With r²SCAN, we obtain for Cu3TeS2 (space group C2/m) a hull distance of 70 meV atom⁻¹, an atomisation energy per atom of 3.47 eV/atom, a total DOS at the Fermi energy of 0.53 per eV per atom, a bare linear specific-heat coefficient γb of 7.50 mJ/(mol K²), a density ρ of 5.53 g/cm3 and a ΔEf with SOC of -0.155 eV/atom.

Calculations on OsLa3Si2 (space group Pnma) with a learned potential, harmonic, on a structure that the potential relaxed and DFT didn't yield an ω_upper/ω_lower of the lowest phonon gap (MLIP, 1 if none) of 1.53, a MLIP zero-point energy E_ZPE of 26.8 meV atom⁻¹ and a harmonic lattice entropy at 298 K from ML force field phonons of 233.4 J/(mol K).

Calculations on BiIn3Pd4Sr2 (space group P-4m2) with r²SCAN yield a hull distance of 100 meV atom⁻¹, an atomisation energy per atom of 3.61 eV/atom, a total DOS at the Fermi energy of 0.39 per eV per atom, a bare linear specific-heat coefficient γb of 9.1 mJ/(mol K²), a density ρ of 7.97 g/cm3 and a ΔEf with SOC of -0.650 eV/atom.

Calculations on lanthanum fluoroselenide (LaSeF) (space group P-6m2) with r²SCAN yield an absolute entropy at 298.15 K of 99.78 J/(mol K).

With r²SCAN+rVV10, we obtain for AuSb2H4F16 (space group P-1) a heat capacity at constant volume (50 K) of 115 J/(mol K), a heat capacity at constant volume (100 K) of 221 J/(mol K), a heat capacity at constant volume (200 K) of 345 J/(mol K), a heat capacity at constant volume (298 K) of 412 J/(mol K), a heat capacity at constant volume (600 K) of 497 J/(mol K) and a heat capacity at constant volume (1000 K) of 531 J/(mol K).

With r²SCAN, we obtain for Cu2InScO4 (space group P2/m) a mean coefficient of linear thermal expansion at T = 300 K of 3.220 ×10⁻⁶ K⁻¹, a mean Gruneisen parameter ⟨γ⟩ (300 K) of 0.525, a Cp at 300 K of 159.36 J/(mol K) and an absolute entropy at 298.15 K of 183.92 J/(mol K).

Calculations on In2BaO4 (space group P2_1/m) with r²SCAN yield a heat capacity at constant volume (50 K) of 29.4 J/(mol K), a heat capacity at constant volume (100 K) of 70.0 J/(mol K), a heat capacity at constant volume (200 K) of 122.5 J/(mol K), a heat capacity at constant volume (298 K) of 145.6 J/(mol K), a heat capacity at constant volume (600 K) of 166.6 J/(mol K) and a heat capacity at constant volume (1000 K) of 171.5 J/(mol K).

With PET-OMAD-S (machine-learned potential), we obtain for MgPd2Al (space group Fm-3m) a softest optical mode frequency at q = 0 (negative if unstable) of 122.4 cm^-1, a mean coefficient of linear thermal expansion at T = 300 K of 14.72 ×10⁻⁶ K⁻¹, a mean Gruneisen parameter ⟨γ⟩ (300 K) of 2.147, a Cp at 300 K of 94.88 J/(mol K) and an absolute entropy at 298.15 K of 128.20 J/(mol K).

With r²SCAN, we obtain for Ru2Fe3V4 (space group P-3m1) a hull distance of 116 meV atom⁻¹, an atomisation energy per atom of 5.17 eV/atom, a total DOS at the Fermi energy of 0.77 per eV per atom, a bare linear specific-heat coefficient γb of 16.29 mJ/(mol K²) and a density ρ of 8.26 g/cm3.

With r²SCAN, we obtain for TaHf2Mg3N6 (space group C2/m) a hull distance of 50 meV atom⁻¹, an atomisation energy per atom of 6.07 eV/atom, a total DOS at the Fermi energy of 0.15 per eV per atom, a bare linear specific-heat coefficient γb of 4.2 mJ/(mol K²), a density ρ of 8.82 g/cm3 and a ΔEf with SOC of -1.522 eV/atom.

With PBEsol+DMFT, we obtain for CoV (space group Pm-3m) (-1% uniaxial strain along [110]) a linear specific heat coefficient γ of 24.62 mJ/(mol K²).

With PBEsol+DMFT, we obtain for Nb2CuS6 (space group P-1) a linear specific heat coefficient γ of 6.930 mJ/(mol K²).

Calculations on LiFePO4 (space group Cmcm) with r²SCAN+U yield a phonon entropy Sph(50 K) of 4.2 J/(mol K), a phonon entropy Sph(100 K) of 22.4 J/(mol K), a phonon entropy Sph(200 K) of 69.3 J/(mol K), a phonon entropy Sph(298 K) of 110.6 J/(mol K), a phonon entropy Sph(600 K) of 207.2 J/(mol K) and a phonon entropy Sph(1000 K) of 289.1 J/(mol K). As measured, LiFePO4 (Pnma) has a standard entropy of 131 J/(mol K) (powder, 298.15 K, integration of heat capacity measured from 2 K).

With r²SCAN, we obtain for CdSO4·H2O (space group P2_1/c) a heat capacity at constant volume (50 K) of 30.6 J/(mol K), a heat capacity at constant volume (100 K) of 63.0 J/(mol K), a heat capacity at constant volume (200 K) of 102.6 J/(mol K), a heat capacity at constant volume (298 K) of 129.6 J/(mol K), a heat capacity at constant volume (600 K) of 174.6 J/(mol K) and a heat capacity at constant volume (1000 K) of 196.2 J/(mol K). Measurements on it find a heat capacity of 32.16 cal/(mol K) for CdSO4(H2O)1 (298 K).

With r²SCAN, we obtain for RuFeMnAs (space group F-43m) a hull distance of 233 meV atom⁻¹, an atomisation energy per atom of 4.32 eV/atom, a total DOS at the Fermi energy of 0.44 per eV per atom, a bare linear specific-heat coefficient γb of 4.16 mJ/(mol K²) and a density ρ of 9.26 g/cm3.

Calculations on PuSm3Pm2N6 (space group C2/m) with r²SCAN (remark: 4f levels left out) yield a hull distance of 0.0 meV atom⁻¹, a total DOS at the Fermi energy of 0.28 per eV per atom, a bare linear specific-heat coefficient γb of 8.0 mJ/(mol K²), a density ρ of 9.21 g/cm3 and a M_tot (excl. 4f) of 4.42 μB per formula unit.